Calculated properties

| formula | space group | method | estimated Ce³⁺ 5d→4f emission energy [eV] |
|---|---|---|---|
| Ba4SrH4(CN2)3 | R-3m | an estimate of Ce³⁺'s light (PBEsol ΔSCF and a learned potential's force constants, scaled to measurement) | 2.79 |
| SrLaAlO4 (strontium lanthanum aluminate) | P2_12_12_1 | an estimate of Ce³⁺'s light (r2SCAN+U ΔSCF and a learned potential's force constants, scaled to measurement) | 3.15 |
| Li4Sr3CaGa3AlN8 | Pm | an estimate of Ce³⁺'s light (r2SCAN+U ΔSCF and a learned potential's force constants, scaled to measurement) | 1.98 |
| M-gadolinium tantalate | - | an estimate of Ce³⁺'s light (PBEsol ΔSCF and a learned potential's force constants, scaled to measurement) | 2.82 |